Calculated properties

Formula  Symmetry  System  measured  Method  Average volume per atom [Å³ per atom]
Pd$_2$MgSr$_8$  C2/m  -  -  r2SCAN  40.2
Ga$_2$S$_3$  R-3  -  Ga2S3 (Cc): volume 21.34 Å³/atom (294 K, diffraction)  r2SCAN  18.7
Ga$_4$Ir$_5$Ru  P4/mmm  -  -  r2SCAN  13.9
Ac$_4$C$_9$  I-43d  -  -  r2SCAN  17.4
ZnSnSeTe  Pm  -  -  PBEsol  28.1
C$_{11}$H$_{14}$N$_2$O$_4$  P2$_1$  -  -  r2SCAN+rVV10  8.5
Sn$_2$Ti$_3$S$_5$Se$_5$  P3m1  -  -  rVV10  22.9
Pd$_5$Ni  P-6m2  -  -  r2SCAN  14.4
GaCu$_3$Pt$_{12}$  P4/mmm  -  -  r2SCAN  14.6
Au$_5$Pt  P-62m  -1% [1-100] uniaxial strain  -  PET-MAD-S 1.6 (machine-learned potential)  17.4
InGaAs2  R-3m  -0.75% biaxial strain in the (11-20) plane  -  r2SCAN  20.8
Rh$_3$ErSi$_2$  Imma  -  -  r2SCAN  15.6